{"compound": "orthorhombic Mn3Rh4Sb3", "space_group": "Imm2", "method": "r²SCAN+rVV10", "density [g/cm³]": 9.09, "cohesive energy [eV/atom]": 4.72, "states at Fermi level [per eV per atom]": 0.373}
{"compound": "KLi2CuO2", "space_group": "C2/m", "method": "r²SCAN", "net magnetic moment [μB/atom]": 0.00}
{"compound": "triclinic Fe4Sb3S5", "space_group": "P1", "method": "GGA-PBE", "bulk modulus [GPa]": 120}
{"compound": "rhombohedral Cs2RuO4Cl2", "space_group": "R3m", "method": "r²SCAN", "formation energy [eV/atom]": -1.35}
{"compound": "rhombohedral Mn2Rh4AlSi", "space_group": "R-3m", "method": "r²SCAN", "formation energy [eV/atom]": -0.83}
{"compound": "orthorhombic Ce2MnN3", "space_group": "Immm", "method": "r²SCAN", "density [g/cm³]": 7.60, "energy above competing phases [meV/atom]": -109, "cohesive energy [eV/atom]": 5.74, "states at Fermi level [per eV per atom]": 0.70}
{"compound": "NiAs-type nickel bismuthide", "method": "GGA-PBE", "density of states within about 0.2 eV of the Fermi level [states/eV per atom]": 0.666, "mean Fermi velocity [10⁵ m/s]": 5.867}
{"compound": "CaNi2O4", "space_group": "Imma", "method": "r²SCAN+U", "net magnetic moment [μB/atom]": 0.00}
{"compound": "trigonal Cu2Al3", "space_group": "P-3m1", "system": "(0001) biaxial strain, ε∥ = +2%, ε⊥ = 0", "method": "rVV10", "density of states within about 0.2 eV of the Fermi level [states/eV per atom]": 0.313, "energy relative to the unstrained cell [meV/atom]": 9.024, "mean in-plane stress, positive in tension [GPa]": 4.412}
{"compound": "hexagonal CaIr3Si2", "space_group": "P6/mmm", "method": "r²SCAN", "density [g/cm³]": 11.44, "cohesive energy [eV/atom]": 6.31, "states at Fermi level [per eV per atom]": 0.32}
{"compound": "orthorhombic KMoSe2", "space_group": "Cmmm", "method": "r²SCAN", "density [g/cm³]": 4.49, "energy above competing phases [meV/atom]": 127, "cohesive energy [eV/atom]": 3.71, "states at Fermi level [per eV per atom]": 0.09}
{"compound": "cristobalite-like germanium(IV) selenide", "space_group": "I-42d", "method": "r²SCAN+rVV10", "density [g/cm³]": 4.73, "energy above competing phases [meV/atom]": -34, "cohesive energy [eV/atom]": 3.46, "experimental value": "GeSe2 (amorphous): density 4.16 g/cm³ (293 K); GeSe2 (phase not stated): cohesive energy 3.14 eV per atom (heats of formation)"}
{"compound": "BeCr12GeO21", "space_group": "R-3", "method": "r²SCAN+U", "largest atomic moment [μB]": 2.38, "magnetisation [T]": 0.00, "lead of parallel spins over the best other order [meV per magnetic atom]": -42}
{"compound": "rhombohedral Ac2BiI2", "space_group": "R-3m", "method": "r²SCAN+rVV10", "exfoliation energy [meV/Å²]": 11.3}
{"compound": "hexagonal Hg3AsSe4Br", "space_group": "P6_3mc", "method": "r²SCAN+rVV10", "net magnetic moment [μB/atom]": 0.00}
{"compound": "hexagonal close-packed lanthanum metal", "system": "P = 4 GPa", "method": "r²SCAN", "density of states within about 0.2 eV of the Fermi level [states/eV per atom]": 1.589, "mean Fermi velocity [10⁵ m/s]": 3.841, "Drude plasma energy (mean over directions) [eV]": 5.636, "Drude plasma energy (in the basal plane) [eV]": 5.362, "Drude plasma energy (along c) [eV]": 6.147, "resistivity times mean free path, ρλ (mean over directions) [10⁻¹⁶ Ω m²]": 8.306}
{"compound": "hexagonal NaY3SiS7", "space_group": "P6_3", "method": "an independent-particle absorption spectrum (r²SCAN, shifted to HSE06's gap)", "birefringence at 589 nm": 0.022, "refractive index at 589 nm": 2.59, "calculated height of the onset of absorption above the band gap [eV]": 0.44}
{"compound": "AlB2-type scandium diboride", "system": "P = 15 GPa", "method": "GGA-PBEsol", "elastic constant C13 [GPa]": 120.8, "elastic constant C33 [GPa]": 459.9, "elastic constant C44 [GPa]": 236.0, "Poisson's ratio (Hill average)": 0.149, "longitudinal speed of sound in a polycrystal [km/s]": 11.94, "transverse speed of sound in a polycrystal [km/s]": 7.669}
{"compound": "orthorhombic Ba2AgO3", "space_group": "Immm", "method": "r²SCAN", "largest atomic moment [μB]": 0.13, "magnetisation [T]": 0.00, "lead of parallel spins over the best other order [meV per magnetic atom]": -8}
{"compound": "monoclinic FeOsO4", "space_group": "P2/c", "method": "r²SCAN", "formation energy [eV/atom]": -1.35}
{"compound": "C", "space_group": "Fd-3m", "system": "at 5 GPa", "method": "MEAM (force field)", "volume [Å³/atom]": 5.6, "experimental value": "C (Fd-3m) at ambient pressure: volume 5.67 Å³/atom (313 K, diffraction)"}
{"compound": "spinel Lu2MgSe4", "method": "HSE", "calculated band gap [eV]": 2.26}
{"compound": "trigonal BaMg2P2", "space_group": "P-3m1", "method": "LAK", "formation energy [eV/atom]": -1.09}
{"compound": "BaCrO4", "space_group": "I41/a", "method": "GGA-PBE", "net magnetic moment [μB/atom]": 0.00}
{"compound": "alpha-stannous oxide", "system": "atomically thin sheet, 1 ML", "method": "vdW-DF-C09", "cleavage energy [J/m2]": 0.62}
{"compound": "cubic potassium fluoride", "space_group": "Pm-3m", "method": "HSE", "calculated band gap [eV]": 9.12, "experimental value": "KF (rock-salt, Fm-3m): band gap 11.0 eV (approximate)"}
{"compound": "RhOF", "space_group": "F-43m", "method": "G0W0@r²SCAN", "least direct gap by G0W0 from r2SCAN [eV]": 3.26, "excess of the least direct gap over the band gap by G0W0 from r2SCAN [eV]": 0.00}
{"compound": "rhombohedral CaTi(BO3)2", "space_group": "R-3", "method": "r²SCAN", "highest vibration at Γ, without the longitudinal shift [cm⁻¹]": 1226, "strongest Raman line between 700 and 1400 cm⁻¹ [cm⁻¹]": 1226, "scattering efficiency of the strongest Raman line between 700 and 1400 cm⁻¹ [10⁻⁹ per cm and steradian]": 196.6, "scattering efficiency of all the Raman lines between 700 and 1400 cm⁻¹, longitudinal ones aside [10⁻⁹ per cm and steradian]": 230.7, "share of the strongest Raman line between 700 and 1400 cm⁻¹ in the spectrum's area [%]": 31}
{"compound": "B1 zirconium monocarbide", "system": "(001) in-plane biaxial strain of +0.75%", "method": "PBEsol+SOC", "density of states within about 0.2 eV of the Fermi level [states/eV per atom]": 0.150, "mean Fermi velocity [10⁵ m/s]": 5.381}
{"compound": "B1 sodium bromide", "method": "GGA-PBEsol", "volume [Å³/atom]": 25.9, "experimental value": "volume 26.64 Å³/atom (diffraction)"}
{"compound": "Sr2P", "space_group": "P-3m1", "method": "r²SCAN", "formation energy [eV/atom]": -1.01}
{"compound": "zincblende aluminium phosphide", "system": "(001) in-plane biaxial strain of -2%", "method": "GGA-PBEsol", "longitudinal speed of sound in a polycrystal [km/s]": 8.025, "transverse speed of sound in a polycrystal [km/s]": 4.349, "elastic Debye temperature [K]": 532.1, "experimental value": "unstrained AlP (F-43m): Debye temperature 687 K (300 K)"}